Task: estimate the r²SCAN result for SrBi₆O₄(PO₄)₄ (P-1, triclinic).
Answer: modulus of rigidity (G) 39.2 GPa, E-modulus 98.7 GPa, Poisson ratio 0.26, D_calc 6.96 g/cm^3, inverse volume compressibility 66.9 GPa and universal anisotropy index A^U 0.86

Task: estimate the r²SCAN result for double perovskite La₂MgZrO₆.
Answer: modulus of rigidity (G) 77.2 GPa, E-modulus 197 GPa, Poisson ratio 0.28, D_calc 6.13 g/cm^3, inverse volume compressibility 148 GPa and universal anisotropy index A^U 0.13

Q: What does r²SCAN give for zinc-blende InP (F-43m, cubic)?
A: The modulus of rigidity (G) is 34 GPa and the E-modulus is 88 GPa.
In experiments on InP (F-43m), the shear modulus is 34.3 GPa (isotropic average of measured elastic constants) and the Young's modulus is 89 GPa.

Q: What does r²SCAN give for Bi₃InO₆ (R-3, rhombohedral)?
A: The modulus of rigidity (G) is 32.3 GPa, the E-modulus is 83.9 GPa, the Poisson ratio is 0.30, the D_calc is 8.41 g/cm^3, the inverse volume compressibility is 69.3 GPa and the universal anisotropy index A^U is 0.18.

Task: estimate the r²SCAN+U result for ScCrO3 (Pnma).
Answer: modulus of rigidity (G) 107 GPa, E-modulus 275 GPa, Poisson ratio 0.29, D_calc 4.83 g/cm^3, inverse volume compressibility 212 GPa and universal anisotropy index A^U 0.24

Task: estimate the r²SCAN result for ScCrS₃ (R-3, rhombohedral).
Answer: modulus of rigidity (G) 48.6 GPa, E-modulus 124 GPa, Poisson ratio 0.28, D_calc 3.36 g/cm^3, inverse volume compressibility 93.7 GPa and universal anisotropy index A^U 0.27

Task: estimate the r²SCAN result for K2Hg3F8 (C2/m).
Answer: modulus of rigidity (G) 8 GPa and E-modulus 21 GPa

Task: estimate the r²SCAN+rVV10 result for TiSbS₃ (Pnma, orthorhombic).
Answer: modulus of rigidity (G) 26.7 GPa, E-modulus 65.5 GPa, Poisson ratio 0.22, D_calc 4.16 g/cm^3, inverse volume compressibility 37.7 GPa and universal anisotropy index A^U 1.0

Task: estimate the r²SCAN result for Sr₃ZnGe₂O₈ (P-3m1, trigonal).
Answer: modulus of rigidity (G) 42.6 GPa, E-modulus 112 GPa, Poisson ratio 0.32, D_calc 5.25 g/cm^3, inverse volume compressibility 101 GPa and universal anisotropy index A^U 1.0

Q: What does r²SCAN+rVV10 give for Sr5Sn2As6 (Pbam)?
A: The modulus of rigidity (G) is 26.7 GPa, the E-modulus is 66.9 GPa, the Poisson ratio is 0.25, the D_calc is 5.00 g/cm^3, the inverse volume compressibility is 45.0 GPa and the universal anisotropy index A^U is 0.32.

Q: What does r²SCAN+rVV10 give for Zn2InGaAs2Te2 (Pm)?
A: The modulus of rigidity (G) is 30 GPa and the E-modulus is 77 GPa.

Task: estimate the r²SCAN result for Cu₁₂SnVAs₂S₁₆ (I-42m, tetragonal).
Answer: modulus of rigidity (G) 29 GPa and E-modulus 79 GPa

Task: estimate the r²SCAN result for BaRhP (Cmce, orthorhombic).
Answer: modulus of rigidity (G) 28.2 GPa, E-modulus 75.4 GPa, Poisson ratio 0.34, D_calc 6.10 g/cm^3, inverse volume compressibility 69.6 GPa and universal anisotropy index A^U 3.2

Q: What does r²SCAN give for Nb₂OsB₂ (P4/mnc, tetragonal)?
A: The modulus of rigidity (G) is 168 GPa and the E-modulus is 425 GPa.

Task: estimate the r²SCAN result for Y₆As₅S (C2/m, monoclinic).
Answer: modulus of rigidity (G) 59 GPa and E-modulus 144 GPa

Q: What does r²SCAN+rVV10 give for Cs4Ga2Se5 (P-1)?
A: The modulus of rigidity (G) is 6.8 GPa, the E-modulus is 17.8 GPa, the Poisson ratio is 0.32, the D_calc is 4.54 g/cm^3, the inverse volume compressibility is 14.2 GPa and the universal anisotropy index A^U is 3.9.

Task: estimate the r²SCAN result for Mg₃Rh₃Sb (R-3m, rhombohedral).
Answer: modulus of rigidity (G) 55.8 GPa, E-modulus 145 GPa, Poisson ratio 0.30, D_calc 7.01 g/cm^3, inverse volume compressibility 118 GPa and universal anisotropy index A^U 0.28

Task: estimate the r²SCAN result for rhombohedral Al₄C₃.
Answer: modulus of rigidity (G) 124 GPa and E-modulus 300 GPa

Q: What does r²SCAN+rVV10 give for Mg(ClO₃)₂·2H₂O (P2₁/c, monoclinic)?
A: The modulus of rigidity (G) is 15.1 GPa, the E-modulus is 37.9 GPa, the Poisson ratio is 0.25, the D_calc is 2.35 g/cm^3, the inverse volume compressibility is 24.1 GPa and the universal anisotropy index A^U is 1.0.

Task: estimate the r²SCAN result for Sr₃Pd₆Bi₂Sb (P-3m1, trigonal).
Answer: modulus of rigidity (G) 18.2 GPa, E-modulus 48.5 GPa, Poisson ratio 0.33, D_calc 8.30 g/cm^3, inverse volume compressibility 43.1 GPa and universal anisotropy index A^U 1.5

Q: What does r²SCAN give for Ti₄CBi₂ (I4/mmm, tetragonal)?
A: The modulus of rigidity (G) is 40.1 GPa, the E-modulus is 104 GPa, the Poisson ratio is 0.29, the D_calc is 7.90 g/cm^3, the inverse volume compressibility is 84.2 GPa and the universal anisotropy index A^U is 1.1.

Task: estimate the r²SCAN result for TaNb2AuC2S (R3m).
Answer: modulus of rigidity (G) 79 GPa and E-modulus 208 GPa

Task: estimate the r²SCAN result for Na₃Tl₂InO₆ (C2/m, monoclinic).
Answer: modulus of rigidity (G) 49.7 GPa, E-modulus 127 GPa, Poisson ratio 0.27, D_calc 7.28 g/cm^3, inverse volume compressibility 90.4 GPa and universal anisotropy index A^U 0.41

Task: estimate the r²SCAN result for CrCoIr₂ (Pmmn, orthorhombic).
Answer: modulus of rigidity (G) 130 GPa, E-modulus 330 GPa, Poisson ratio 0.27, D_calc 15.8 g/cm^3, inverse volume compressibility 235 GPa and universal anisotropy index A^U 0.35

Q: What does r²SCAN give for Y₂ScRu₂ (Immm, orthorhombic)?
A: The modulus of rigidity (G) is 31.0 GPa, the E-modulus is 83.9 GPa, the Poisson ratio is 0.35, the D_calc is 6.57 g/cm^3, the inverse volume compressibility is 93.5 GPa and the universal anisotropy index A^U is 0.50.

Task: estimate the r²SCAN result for CaLaPd6 (P-6m2).
Answer: modulus of rigidity (G) 32.3 GPa, E-modulus 88.0 GPa, Poisson ratio 0.36, D_calc 9.40 g/cm^3, inverse volume compressibility 106 GPa and universal anisotropy index A^U 0.13

Task: estimate the r²SCAN result for CaLa₂Y (R-3m, rhombohedral).
Answer: modulus of rigidity (G) 14.6 GPa, E-modulus 36.3 GPa, Poisson ratio 0.25, D_calc 4.45 g/cm^3, inverse volume compressibility 23.9 GPa and universal anisotropy index A^U 2.4

Task: estimate the r²SCAN result for ZnSO₄ (F-43m, cubic).
Answer: modulus of rigidity (G) 9.6 GPa, E-modulus 27.6 GPa, Poisson ratio 0.44, D_calc 2.27 g/cm^3, inverse volume compressibility 78.6 GPa and universal anisotropy index A^U 1.9
In the lab, ZnSO4 (zinkosite, Pnma) shows a density of 3.883 g/cm³ (298 K).

Q: What does r²SCAN+rVV10 give for PSeBr (P2₁/c, monoclinic)?
A: The modulus of rigidity (G) is 7 GPa and the E-modulus is 18 GPa.

Task: estimate the r²SCAN result for TiRh₄Al (I4/mmm, tetragonal).
Answer: modulus of rigidity (G) 127 GPa and E-modulus 324 GPa

Q: What does r²SCAN give for Mg₂Co₃Ni (R-3m, rhombohedral)?
A: The modulus of rigidity (G) is 56.5 GPa, the E-modulus is 147 GPa, the Poisson ratio is 0.30, the D_calc is 5.95 g/cm^3, the inverse volume compressibility is 123 GPa and the universal anisotropy index A^U is 0.32.

Q: What does r²SCAN give for Mg₂PtSi₂ (C2/m, monoclinic)?
A: The modulus of rigidity (G) is 38.5 GPa, the E-modulus is 103 GPa, the Poisson ratio is 0.34, the D_calc is 5.82 g/cm^3, the inverse volume compressibility is 103 GPa and the universal anisotropy index A^U is 1.9.